DFT results

* OsNiTi2 [Fm-3m]: r²SCAN crystallographic density Dx 10.16 g/cm3, D(EF) 0.98 per eV per atom
* LiSbS2 [P21/m]: PBE volume per atom 22 Å3/atom
* orthorhombic perovskite strontium plumbate: r²SCAN volume per atom 15 Å3/atom [experiment: volume 14.54 Å³/atom (diffraction)]
* Bi2S3 (bismuth sulfide), 2D slab, bilayer, 0° twist, S over deeper-lying S: HSE06+D3(BJ) calculated minimum vertical band gap 1.299 eV